cesium gadolinium zinc telluride (CsGdZnTe$_{3}$) in Cmcm
functional: DFT-r2SCAN
lattice parameter b: 17.080 Å
lattice parameter c: 11.810 Å
lab value: a = 4.416, b = 16.715, c = 11.699 Å (153 K, X-ray diffraction, on the paper's own axes)